[r²SCAN] Nb4AlSiC2 (P-6m2, No. 187): nearest-neighbour Nb–C distance = 2.19 Å, nearest-neighbour Nb–Si distance = 2.66 Å, nearest-neighbour Nb–Al distance = 2.86 Å
[r2SCAN+rVV10] BaMnBiF (P4/nmm, No. 129), at 300 K: lattice heat conductivity = 4.1 W/mK, phonon thermal conductivity of the isotopically pure crystal = 4.1 W/mK, phonon thermal conductivity for a grain size of 100 nm = 2.6 W/mK, phononic thermal diffusivity = 2.6 mm²/s, CV/V = 1.58 MJ/(m³ K), heat-capacity-weighted anharmonic phonon linewidth as a percentage of frequency = 1.5
[BLYP] SrPdAg4 (F-43m, No. 216): enthalpy of formation = -0.29 eV atom⁻¹
[r²SCAN] BaPdAg2In4 (R-3m, No. 166): mean atoms-in-molecules (AIM) basin volume for Ba = 31.1 Å3, mean atoms-in-molecules (AIM) basin volume for Pd = 20.1 Å3, mean atoms-in-molecules (AIM) basin volume for Ag = 23.4 Å3, mean atoms-in-molecules (AIM) basin volume for In = 24.8 Å3
[r²SCAN] MgCuAgAu (F-43m): absorptive part of the interband relative permittivity at 3 eV = 10, absorptive part of the interband relative permittivity at 5 eV = 3.6
[LAK] GeSSe (Cc) (remark: doubtful): directionally averaged hole effective mass (harmonic mean) = 1.017 m_e
[r²SCAN] β-MoB2 (R-3m), Zr substituting for Mo, 1 in 8: electronic DOS in a window of about ±0.4 eV centered on the Fermi energy = 0.261 states/eV per atom
[r²SCAN] CrRhGa2 (Fm-3m, No. 225): ħω_p = 4.31 eV, Fermi velocity vF (rms) = 4.50 ×10⁵ m/s, ρ·λ = 15.9 ×10⁻¹⁶ Ω m², current spin polarization = 16 %
[SevenNet-l3i5 (machine-learned potential)] Hf4VC2N3 (I4mm): min. optical phonon freq. at Γ (imag. as negative) = 61.37 cm-1
[HSE] AlTi4Se8 (F-43m, No. 216): computed bandgap = 1.04 eV
[r²SCAN] SrSn3F12 (P21, No. 4): computed bandgap = 4.07 eV
[r²SCAN] Zr10Sn7 (P-31m): atomic volume = 22.7 Å³/atom
[GFN1-xTB (tight binding)] WNbSe2S2 (P3m1, No. 156), 4 + 4 superlattice: electronic DOS in a window of about ±0.4 eV centered on the Fermi energy = 0.599 states/eV per atom
[r²SCAN] MgCd2S3 (Imm2, No. 44): powder d_eff = 7.63 pm/V, maximum SHG coefficient d for parallel pump and harmonic polarizations = 10.5 pm/V, nonlinear optical Miller delta δM = 0.140 pm/V
[GGA-PBEsol] Pb4Sn3S6Se (Cm, No. 8): atomic volume = 25.2 Å³/atom
[r2SCAN + SOC] BaAs2O6 (P63/mcm): valence-band spin splitting = 0.00 meV, spin-splitting coefficient αVB = 0.00 eV Å, SOC-induced conduction-band spin splitting = 0.00 meV, spin-splitting coefficient α for conduction electrons = 0.00 eV Å
[GGA-PBEsol] ZnAuAg3 (P1, No. 1): computed bandgap = 0.00 eV
[r²SCAN] La6Rh2O (P21/c, No. 14): net magnetization = 0.16 μB per atom
[r²SCAN] CrRuAs (Pnma, No. 62): mean atoms-in-molecules (AIM) basin volume for Cr = 11.5 Å3, mean atoms-in-molecules (AIM) basin volume for Ru = 16.6 Å3, mean atoms-in-molecules (AIM) basin volume for As = 16.4 Å3
[HSE] RbYbS2 (P63/mmc, No. 194): atomic volume = 26.2 Å³/atom; vs experiment: RbYbS2 (R-3m): volume = 26.11 Å³/atom (293 K, diffraction)
[r2SCAN + SOC] Sr2SiSe2S2 (P21/m), electrons: thermopower S with 1e+18 carriers/cm³ at 600 K = -575 μV K⁻¹, thermopower S with 1e+19 carriers/cm³ at 600 K = -378 μV K⁻¹, thermopower S with 1e+20 carriers/cm³ at 600 K = -194 μV K⁻¹, thermopower S with 1e+21 carriers/cm³ at 600 K = -71 μV K⁻¹
[MACE-MPA-0 (machine-learned potential)] Sc2Rh3Ge (R-3m, No. 166): GH = 53.81 GPa, Hill Young's modulus EH = 143.6 GPa, C11 = 238.5 GPa, C12 = 87.88 GPa, C13 = 99.08 GPa, C33 = 253.5 GPa
[r²SCAN] YPdSn2 (P4/nmm, No. 129): atomic volume = 23.4 Å³/atom
[Eliashberg theory (on r2SCAN's linear response, with PBEsol's spin-orbit correction)] Ir (iridium): λ⟨ω²⟩ (r2SCAN, with any SOC correction) = 147 meV², electron-phonon-coupling-weighted log-average phonon energy = 17.9 meV